compound, space group, system, measured, theory, remark, result
MgMnSe2, R3m, at 300 K, -, r²SCAN+rVV10, -, cubic anharmonic force as a percentage of the harmonic force at classical thermal displacements 23; Γ_4ph as a percentage of Γ_total for heat-carrying phonons 21; wave-like tunneling share of κL in percent 1
ZnTi2Sn2O7, #15, -, -, r²SCAN+rVV10, -, E_hull 161 meV per atom; cohesive energy Ec 5.50 eV per atom; mass density 4.51 g/cm³; energy of formation including the spin-orbit interaction -2.297 eV per atom
Ag2CaSiSSe3, #8, -, -, r2SCAN, -, computed band gap 1.77 eV
TiPt5, #65, -, -, r2SCAN, -, rigidity modulus 94.3 GPa; Young's modulus 252 GPa; lateral contraction ratio ν 0.34; mass density 18.7 g/cm³; hydrostatic bulk modulus 257 GPa; universal anisotropy factor AU 0.35
BaGaNbO5, #15, -, -, r2SCAN, -, "m*h (7° off [101]) 2.7 m0; m*h (11° off [10−1]) 3.1 m0; b-axis hole mass mh,b 7.5 m0"
Ca5Sb3, #193, -, volume = 31.02 Å³/atom (diffraction), r²SCAN+rVV10, -, mean atomic volume 30.5 Å3/atom
barium zincate, #152, point defect V_O, -, DD-RSH-CAM, further charges may be stable, (2+/1+) CTL above the VBM 3.09 eV; (2+/1+) CTL below the CBM 2.35 eV; (1+/0) CTL above the VBM 3.52 eV; (1+/0) CTL below the CBM 1.92 eV
LuBiO3, Pnma, at 300 K, -, r2SCAN, -, phononic part of the thermal conductivity 4.9 W/mK; κL (isotopically pure) 4.9 W/mK; phonon thermal conductivity for a grain size of 100 nm 3.4 W/mK; lattice contribution to the thermal diffusivity 2.0 mm²/s; heat capacity at constant volume (Cv) 2.45 MJ/(m³ K); heat-capacity-weighted anharmonic phonon linewidth as a percentage of frequency 2.4